Task: estimate the r2SCAN+rVV10 result for S6 Ta1 Ti2 (space group P-31m, trigonal).
Answer: principal component of the electric field gradient at the titanium site -2.68 ×10²¹ V/m², η of the EFG at Ti 0.00, Ti quadrupolar coupling magnitude 16.0 MHz, highest pure quadrupole resonance frequency of titanium 3.42 MHz, principal component of the electric field gradient at the tantalum site -11.7 ×10²¹ V/m² and η of the EFG at Ta 0.00

Task: estimate the r2SCAN result for Ag3 Ga1 Ge4 Sr2 (space group P-4m2, tetragonal).
Answer: principal component of the electric field gradient at the strontium site 2.49 ×10²¹ V/m², η of the EFG at Sr 0.60, Sr quadrupolar coupling magnitude 18.4 MHz, highest pure quadrupole resonance frequency of strontium 2.97 MHz, principal component of the electric field gradient at the gallium site -3.65 ×10²¹ V/m² and η of the EFG at Ga 0.00

Q: What does r2SCAN give for BaCu2HfS4 (space group I222)?
A: The principal component of the electric field gradient at the barium site is 6.49 ×10²¹ V/m², the η of the EFG at Ba is 0.41, the Ba quadrupolar coupling magnitude is 37.0 MHz, the highest pure quadrupole resonance frequency of barium is 19.0 MHz, the principal component of the electric field gradient at the copper site is -8.90 ×10²¹ V/m² and the η of the EFG at Cu is 0.05.

Q: What does r2SCAN give for AgNiSbS3 (space group P212121)?
A: The principal component of the electric field gradient at the antimony site is -26.7 ×10²¹ V/m², the η of the EFG at Sb is 0.45, the Sb quadrupolar coupling magnitude is 350 MHz and the highest pure quadrupole resonance frequency of antimony is 101 MHz.

Task: estimate the r2SCAN result for Ge2 Rh1 Y2 (space group P4/mbm, tetragonal).
Answer: principal component of the electric field gradient at the yttrium site 1.82 ×10²¹ V/m², η of the EFG at Y 0.92, principal component of the electric field gradient at the rhodium site -4.46 ×10²¹ V/m², η of the EFG at Rh 0.00, principal component of the electric field gradient at the germanium site -9.57 ×10²¹ V/m² and η of the EFG at Ge 0.87

Task: estimate the r2SCAN result for Bi1 Mg3 Pd1 (space group P2_1/m, monoclinic).
Answer: principal component of the electric field gradient at the palladium site -2.70 ×10²¹ V/m², η of the EFG at Pd 0.48, Pd quadrupolar coupling magnitude 43.1 MHz, highest pure quadrupole resonance frequency of palladium 12.4 MHz, principal component of the electric field gradient at the bismuth site 40.3 ×10²¹ V/m² and η of the EFG at Bi 0.50

Task: estimate the r2SCAN result for Ba1 C2 (space group C2/c, monoclinic).
Answer: principal component of the electric field gradient at the barium site 3.94 ×10²¹ V/m², η of the EFG at Ba 0.58, Ba quadrupolar coupling magnitude 22.5 MHz, highest pure quadrupole resonance frequency of barium 11.9 MHz, principal component of the electric field gradient at the carbon site -6.80 ×10²¹ V/m² and η of the EFG at C 0.02

Q: What does r2SCAN+rVV10 give for Ba2Zn2I (space group R-3m)?
A: The principal component of the electric field gradient at the barium site is -4.36 ×10²¹ V/m², the η of the EFG at Ba is 0.00, the Ba quadrupolar coupling magnitude is 24.9 MHz, the highest pure quadrupole resonance frequency of barium is 12.4 MHz, the principal component of the electric field gradient at the zinc site is 6.15 ×10²¹ V/m² and the η of the EFG at Zn is 0.00.

Q: What does r2SCAN give for As3 Mg4 (space group I-43d, cubic)?
A: The principal component of the electric field gradient at the magnesium site is 0.00 ×10²¹ V/m², the principal component of the electric field gradient at the arsenic site is 2.89 ×10²¹ V/m², the η of the EFG at As is 0.00, the As quadrupolar coupling magnitude is 21.7 MHz and the highest pure quadrupole resonance frequency of arsenic is 10.9 MHz.

Task: estimate the r2SCAN result for Ag5 La1 (space group P6/mmm, hexagonal).
Answer: principal component of the electric field gradient at the lanthanum site 8.21 ×10²¹ V/m², η of the EFG at La 0.00, La quadrupolar coupling magnitude 40.9 MHz and highest pure quadrupole resonance frequency of lanthanum 8.77 MHz

Task: estimate the r2SCAN result for BaCa2MgCu (space group P4/mmm).
Answer: principal component of the electric field gradient at the magnesium site -2.36 ×10²¹ V/m², η of the EFG at Mg 0.00, Mg quadrupolar coupling magnitude 11.4 MHz and highest pure quadrupole resonance frequency of magnesium 3.41 MHz

Q: What does r2SCAN+rVV10 give for Fe1 Pu1 Rb1 S3 (space group P2_1/m, monoclinic)?
A: The principal component of the electric field gradient at the rubidium site is -2.99 ×10²¹ V/m², the η of the EFG at Rb is 0.43, the Rb quadrupolar coupling magnitude is 9.65 MHz, the highest pure quadrupole resonance frequency of rubidium is 4.97 MHz, the principal component of the electric field gradient at the iron site is -6.64 ×10²¹ V/m² and the η of the EFG at Fe is 0.52.

Q: What does r2SCAN give for Pd2 Sn1 Y2 (space group Cmmm, orthorhombic)?
A: The principal component of the electric field gradient at the tin site is 16.9 ×10²¹ V/m² and the η of the EFG at Sn is 0.25.

Task: estimate the r2SCAN result for K1 O4 S1 Tl1 (space group P2_1/m, monoclinic).
Answer: principal component of the electric field gradient at the potassium site -1.97 ×10²¹ V/m², η of the EFG at K 0.20, K quadrupolar coupling magnitude 2.88 MHz, highest pure quadrupole resonance frequency of potassium 1.45 MHz, principal component of the electric field gradient at the thallium site 2.10 ×10²¹ V/m² and η of the EFG at Tl 0.47

Task: estimate the r2SCAN result for Au4 Ga2 Mg1 Y1 (space group R-3m, rhombohedral).
Answer: principal component of the electric field gradient at the gallium site 4.01 ×10²¹ V/m², η of the EFG at Ga 0.00, Ga quadrupolar coupling magnitude 16.6 MHz and highest pure quadrupole resonance frequency of gallium 8.29 MHz

Task: estimate the r2SCAN result for Sc5Bi2As2 (space group Cmce).
Answer: principal component of the electric field gradient at the bismuth site -16.7 ×10²¹ V/m², η of the EFG at Bi 0.74, Bi quadrupolar coupling magnitude 171 MHz, highest pure quadrupole resonance frequency of bismuth 27.2 MHz, principal component of the electric field gradient at the arsenic site 2.03 ×10²¹ V/m² and η of the EFG at As 0.05

Task: estimate the r2SCAN result for Mn3 Nb2 Ni1 (space group R-3m, rhombohedral).
Answer: principal component of the electric field gradient at the niobium site -2.24 ×10²¹ V/m², η of the EFG at Nb 0.35, Nb quadrupolar coupling magnitude 17.3 MHz, highest pure quadrupole resonance frequency of niobium 2.86 MHz, principal component of the electric field gradient at the manganese site -1.10 ×10²¹ V/m² and η of the EFG at Mn 0.33

Q: What does r2SCAN+rVV10 give for C18H22Br4Hg2S2 (space group P-1, triclinic)?
A: The principal component of the electric field gradient at the sulfur site is -16.4 ×10²¹ V/m², the η of the EFG at S is 0.78, the S quadrupolar coupling magnitude is 27.6 MHz and the highest pure quadrupole resonance frequency of sulfur is 15.1 MHz.

Q: What does r2SCAN give for Al2 O3 (space group Cmc2_1, orthorhombic)?
A: The principal component of the electric field gradient at the aluminum site is -3.27 ×10²¹ V/m², the η of the EFG at Al is 0.30, the Al quadrupolar coupling magnitude is 11.6 MHz and the highest pure quadrupole resonance frequency of aluminum is 3.42 MHz.
In experiments on Al2 O3 (C2/m), the quadrupole coupling is 6.4 MHz (for Al, for ²⁷Al at the tetrahedral site, the larger of two, by nuclear magnetic resonance, on a mixture with corundum).

Q: What does r2SCAN give for Cu2 Mn1 S4 Ti1 (space group I-42m, tetragonal)?
A: The principal component of the electric field gradient at the sulfur site is -1.45 ×10²¹ V/m², the η of the EFG at S is 0.62, the S quadrupolar coupling magnitude is 2.43 MHz and the highest pure quadrupole resonance frequency of sulfur is 1.29 MHz.

Q: What does r2SCAN+rVV10 give for Ca1 Cl6 K1 Tl1 (space group P-31c, trigonal)?
A: The principal component of the electric field gradient at the potassium site is -0.076 ×10²¹ V/m², the η of the EFG at K is 0.00, the K quadrupolar coupling magnitude is 0.111 MHz, the highest pure quadrupole resonance frequency of potassium is 0.056 MHz, the principal component of the electric field gradient at the thallium site is -0.19 ×10²¹ V/m² and the η of the EFG at Tl is 0.00.

Task: estimate the r2SCAN result for Li4Pd3Si (space group R32).
Answer: principal component of the electric field gradient at the silicon site 1.70 ×10²¹ V/m² and η of the EFG at Si 0.00

Task: estimate the r2SCAN result for TlHCO2 (space group Pnna, orthorhombic).
Answer: principal component of the electric field gradient at the thallium site -11.1 ×10²¹ V/m², η of the EFG at Tl 0.43, principal component of the electric field gradient at the hydrogen site 2.49 ×10²¹ V/m², η of the EFG at H 0.03, H quadrupolar coupling magnitude 0.172 MHz and highest pure quadrupole resonance frequency of hydrogen 0.130 MHz

Q: What does r2SCAN+rVV10 give for Ac2 Br1 Ni2 (space group R-3m, rhombohedral)?
A: The principal component of the electric field gradient at the actinium site is -6.50 ×10²¹ V/m², the η of the EFG at Ac is 0.00, the principal component of the electric field gradient at the nickel site is 3.34 ×10²¹ V/m², the η of the EFG at Ni is 0.00, the Ni quadrupolar coupling magnitude is 13.1 MHz and the highest pure quadrupole resonance frequency of nickel is 6.55 MHz.

Task: estimate the r2SCAN result for Bi2 Cd1 O4 (space group I4_1/amd, tetragonal).
Answer: principal component of the electric field gradient at the cadmium site -5.22 ×10²¹ V/m² and η of the EFG at Cd 0.14

Task: estimate the r2SCAN result for Mg1 O6 Rh2 Sn1 (space group R3, rhombohedral).
Answer: principal component of the electric field gradient at the magnesium site 0.66 ×10²¹ V/m², η of the EFG at Mg 0.00, Mg quadrupolar coupling magnitude 3.16 MHz, highest pure quadrupole resonance frequency of magnesium 0.948 MHz, principal component of the electric field gradient at the tin site 5.22 ×10²¹ V/m² and η of the EFG at Sn 0.00

Q: What does r2SCAN give for Ba7 In3 N2 (space group Cmmm, orthorhombic)?
A: The principal component of the electric field gradient at the nitrogen site is -0.63 ×10²¹ V/m², the η of the EFG at N is 0.31, the N quadrupolar coupling magnitude is 0.309 MHz and the highest pure quadrupole resonance frequency of nitrogen is 0.256 MHz.

Q: What does r2SCAN give for Mg9 Pd2 Y3 (space group Immm, orthorhombic)?
A: The principal component of the electric field gradient at the palladium site is 6.92 ×10²¹ V/m², the η of the EFG at Pd is 0.83, the Pd quadrupolar coupling magnitude is 110 MHz and the highest pure quadrupole resonance frequency of palladium is 30.1 MHz.

Q: What does r2SCAN give for Mg1 P2 Pt7 Sb2 (space group I4/mmm, tetragonal)?
A: The principal component of the electric field gradient at the magnesium site is 0.14 ×10²¹ V/m², the η of the EFG at Mg is 0.00, the Mg quadrupolar coupling magnitude is 0.656 MHz, the highest pure quadrupole resonance frequency of magnesium is 0.197 MHz, the principal component of the electric field gradient at the antimony site is -9.69 ×10²¹ V/m² and the η of the EFG at Sb is 0.00.

Task: estimate the r2SCAN result for Mg1 Rh6 Zn1 (space group C2/m, monoclinic).
Answer: principal component of the electric field gradient at the magnesium site 0.11 ×10²¹ V/m², η of the EFG at Mg 0.41, Mg quadrupolar coupling magnitude 0.516 MHz, highest pure quadrupole resonance frequency of magnesium 0.150 MHz, principal component of the electric field gradient at the zinc site 0.54 ×10²¹ V/m² and η of the EFG at Zn 0.31

Task: estimate the r2SCAN+rVV10 result for BaCuScTe2S (space group Cmcm).
Answer: principal component of the electric field gradient at the tellurium site 7.82 ×10²¹ V/m², η of the EFG at Te 0.17, principal component of the electric field gradient at the sulfur site 3.94 ×10²¹ V/m², η of the EFG at S 0.24, S quadrupolar coupling magnitude 6.61 MHz and highest pure quadrupole resonance frequency of sulfur 3.34 MHz

Q: What does r2SCAN+rVV10 give for NaFeS2 (space group C2/m)?
A: The principal component of the electric field gradient at the sodium site is -0.82 ×10²¹ V/m², the η of the EFG at Na is 0.21, the Na quadrupolar coupling magnitude is 2.07 MHz, the highest pure quadrupole resonance frequency of sodium is 1.04 MHz, the principal component of the electric field gradient at the iron site is -2.34 ×10²¹ V/m² and the η of the EFG at Fe is 0.34.